Simulation summary

HSE06@PBE gives Rb2PtBr6 (Fm-3m) (on the lattice of Rb2PtCl6) a computed lowest direct bandgap of 1.755 eV.

B3PW91 predicts that Sr6SbP5 (P31m) has a computed lowest direct bandgap of 2.129 eV.

HSE06 predicts that silver scandium indium sulfide (Ag2ScInS4) (I-4) (strained +3.6% in shear between [001] and [100]) has a computed lowest direct bandgap of 2.673 eV.

PBEsol0 gives magnesium zinc sulfide (MgZn3S4) (P-4m2) a computed lowest direct bandgap of 4.096 eV. Experimentally, Zn0.75Mg0.25S (alloy, P63mc) has a band gap of 3.95 eV (film, 300 K, optical transmission).

HSEsol predicts that KHCO3 (P-1) has a computed lowest direct bandgap of 7.174 eV.

r2SCAN gives the (0001) surface of Ba3CrN3 (P63/m) (5.4 Å film) a computed lowest direct bandgap of 0.409 eV.

PBEsol gives indium gallium phosphide (InGa2P3) (I-4m2) (+1.2% biaxial strain parallel to (001)) a computed lowest direct bandgap of 1.095 eV.

HSE06+D3(BJ) gives C3H5As3O8 (Cmc2_1) a computed lowest direct bandgap of 3.958 eV and an orientationally averaged effective hole mass (harmonic average) of 2.011 m_e.

PBEsol gives tantalum nitride (Ta3N5) (Cmcm) a computed lowest direct bandgap of 1.412 eV.

PBEsol gives ScO2 (C2/m) (+3% uniaxial strain along [100], other dimensions held) a computed lowest direct bandgap of 3.342 eV.

HSE06 gives PbZn3S2Se2 (Pm) (at the lattice parameters of HgZn3S2Se2) a computed lowest direct bandgap of 2.610 eV.

HSE06+D3 predicts that CaN2Cl2 (C2/m) ((001)-plane biaxial strain: +2.4%, cell clamped out of plane) has a computed lowest direct bandgap of 7.221 eV, an E_strain of 2.618 meV/atom and an avg. in-plane stress (+ = tension) of 0.882 GPa.

HSE06 predicts that ZrTiGe2O8 (Immm) has a computed lowest direct bandgap of 3.067 eV.

HSE06 gives Zn4SSe3 (P3m1) (-1.5% biaxial strain parallel to (0001)) a computed lowest direct bandgap of 2.447 eV, an E_strain of 4.270 meV/atom and an avg. in-plane stress (+ = tension) of -2.081 GPa.

HISS predicts that romarchite (SnO) (strained +1.2% in shear between [001] and [110]) has a computed lowest direct bandgap of 2.963 eV. Experiment gives unstrained SnO (P4/nmm) a smallest direct gap of 2.5 eV.

HSE06 predicts that Ag2GeS3 (Cc) (+1% biaxial strain in the (010) plane, other dimensions held) has a computed lowest direct bandgap of 1.527 eV, an E_strain of 1.422 meV/atom and an avg. in-plane stress (+ = tension) of 1.024 GPa. When unstrained Ag2GeS3 (Cmc21) is measured, the smallest direct gap is 2.13 eV (powder, UV-vis diffuse reflectance).

PBE0 predicts that ScGe3O6H3 (R3m) has a computed lowest direct bandgap of 4.096 eV.

rMS-RPBEl gives CsZnTlCl4 (I4mm) a computed lowest direct bandgap of 4.229 eV.

MS2 predicts that Be4Zn2Se5Te (P3m1) has a computed lowest direct bandgap of 2.342 eV.

B3LYP predicts that Al3PAs2 (Imm2) (-1.5% biaxial strain parallel to (001)) has a computed lowest direct bandgap of 2.927 eV.

HSE06 gives Ba2AuO2I(11-20) (R-3m) (film thickness 4.3 Å) a computed lowest direct bandgap of 3.312 eV.

B3LYP+SOC gives CsRbBr2F2 (I4mm) (at 1 GPa) a computed lowest direct bandgap of 3.830 eV.

r2SCAN predicts that Ca4N2HBr (R-3m) has a computed lowest direct bandgap of 2.584 eV.

HSE06 predicts that Cd2Mg2SSe3 (Amm2) has a computed lowest direct bandgap of 2.494 eV.

PBEsol predicts that AlSbO4 (Cmmm) (remark: doubtful: two programs disagree under PBEsol) has a computed lowest direct bandgap of 1.718 eV.

HSE06 predicts that In4P3As (P3m1) (+0.8% [0001] uniaxial strain) has a computed lowest direct bandgap of 0.982 eV, an E_strain of 0.608 meV/atom and a tension-positive uniaxial stress of 0.925 GPa.

HSE06 gives lanthanum yttrium scandium oxide (LaY4ScO9) (Cm) a computed lowest direct bandgap of 5.376 eV.

LDA predicts that BaInBi (P3m1) has a computed lowest direct bandgap of 0.529 eV.

LDA predicts that FeN3O3Br (P6_3mc) (pressurized to 2 GPa) has a computed lowest direct bandgap of 1.113 eV.

HSE06+D3(BJ) gives TeOI2 (P2_1/c) (pressurized to 1 GPa) a computed lowest direct bandgap of 1.312 eV and an orientationally averaged effective hole mass (harmonic average) of 0.676 m_e.

r²SCAN+D3(BJ) gives a free-standing 2D crystal of Ga2TeS (C2/m) (2 monolayers) a computed lowest direct bandgap of 1.425 eV.

optPBE-vdW predicts that cesium lithium indium chloride (Cs2LiInCl6) (Fm-3m) (at the lattice parameters of Cs2LiFeCl6) has a computed lowest direct bandgap of 2.808 eV.